Measured properties

composition, source, unit-cell volume
"RbCrP2O7 (P21/c, Z = 4, 298 K, diffraction)", lab-measured, "584.4 Å³, or 13.28 Å³ per atom"
"Na6Cd16Au7 (Fm-3m, Z = 4, 293 K, diffraction)", lab-measured, "2509 Å³, or 21.63 Å³ per atom"
"UAl4 (Imma, Z = 4, Weissenberg X-ray photographs)", lab-measured, "379.1 Å³, or 18.95 Å³ per atom"
"Cr3B4 (Immm, 14 atoms per cell, diffraction)", lab-measured, "114.8 Å³, or 8.20 Å³ per atom"
"SrZrO3 (cubic perovskite, Pm-3m, Z = 1, 1360 K)", lab-measured, "71.66 Å³, or 14.33 Å³ per atom"
"YbRh6Si4 (P-6m2, 11 atoms per cell, single crystal, single-crystal X-ray diffraction)", lab-measured, "156 Å³, or 14.19 Å³ per atom"
"H4C2NCl (P212121, 64 atoms per cell, 193 K, diffraction)", lab-measured, "751.6 Å³, or 11.74 Å³ per atom"
"YCrO4 (zircon, I41/amd, Z = 4, 300 K, powder XRD)", lab-measured, "315.6 Å³, or 13.15 Å³ per atom"
"ZnB4H12C3N2O8 (P212121, Z = 4, 293 K, diffraction)", lab-measured, "1061 Å³, or 8.84 Å³ per atom"
"SiO2 (low cristobalite, P41212, Z = 4, from used silica brick, X-ray diffraction)", lab-measured, "171.3 Å³, or 14.28 Å³ per atom"
"SmRh4B4 (P42/nmc, 18 atoms per cell, single crystal, 293 K, single-crystal X-ray diffraction)", lab-measured, "211.1 Å³, or 11.73 Å³ per atom"
"Zr (P63/mmc, 2 atoms per cell)", lab-measured, "46.56 Å³, or 23.28 Å³ per atom"
"BaZrF6 (P21/c, 32 atoms per cell, diffraction)", lab-measured, "454.3 Å³, or 14.20 Å³ per atom"
"Fe2NiO4 (Fd-3m, 56 atoms per cell)", lab-measured, "579.9 Å³, or 10.36 Å³ per atom"
"TiN (rock salt (B1), Fm-3m, Z = 4, powder, X-ray diffraction)", lab-measured, "75.9 Å³, or 9.49 Å³ per atom"
"PaBr3O (C2/m, Z = 4, diffraction)", lab-measured, "559.6 Å³, or 27.98 Å³ per atom"
"Rb2NiO2 (I4/mmm, 10 atoms per cell, diffraction)", lab-measured, "228.2 Å³, or 22.82 Å³ per atom"
"Rh (fcc, Fm-3m, 4 atoms per cell)", lab-measured, "55.31 Å³, or 13.83 Å³ per atom"
"Ta2Si (tetragonal, I4/mcm, Z = 4)", lab-measured, "189.9 Å³, or 15.83 Å³ per atom"
"CoIn2S4 (spinel, Fd-3m, 56 atoms per cell, 298 K)", lab-measured, "1184 Å³, or 21.15 Å³ per atom"
"HoAu2Si2 (ThCr2Si2 type, I4/mmm, 10 atoms per cell, X-ray powder diffraction)", lab-measured, "180.6 Å³, or 18.06 Å³ per atom"
"NdNiO3 (Pnma, 20 atoms per cell, diffraction)", lab-measured, "220.5 Å³, or 11.03 Å³ per atom"
"N2H4O3 (P42, Z = 8, 123 K, diffraction)", lab-measured, "622.8 Å³, or 8.65 Å³ per atom"
"CaCu2Si2 (ThCr2Si2 type, I4/mmm, Z = 2)", lab-measured, "163.2 Å³, or 16.32 Å³ per atom"
"KBr (rock-salt, Fm-3m, Z = 4, powder X-ray diffraction)", lab-measured, "284.9 Å³, or 35.61 Å³ per atom"
"K2CuH12Se2O14 (P21/c, Z = 2, diffraction)", lab-measured, "692.8 Å³, or 11.17 Å³ per atom"
"KFeF4 (Pmn21, Z = 8, diffraction)", lab-measured, "725.2 Å³, or 15.11 Å³ per atom"
"CoH8I2O10 (P21/c, Z = 2, diffraction)", lab-measured, "459.6 Å³, or 10.94 Å³ per atom"
"CaMgSi (Pnma, Z = 4)", lab-measured, "275.7 Å³, or 22.97 Å³ per atom"
"H6C3O (P-1, 40 atoms per cell, 150 K, diffraction)", lab-measured, "354.1 Å³, or 8.85 Å³ per atom"
"PuRu2 (Fd-3m, Z = 8, X-ray diffraction)", lab-measured, "417.8 Å³, or 17.41 Å³ per atom"
"EuF2 (Fm-3m, Z = 4, powder)", lab-measured, "197.1 Å³, or 16.43 Å³ per atom"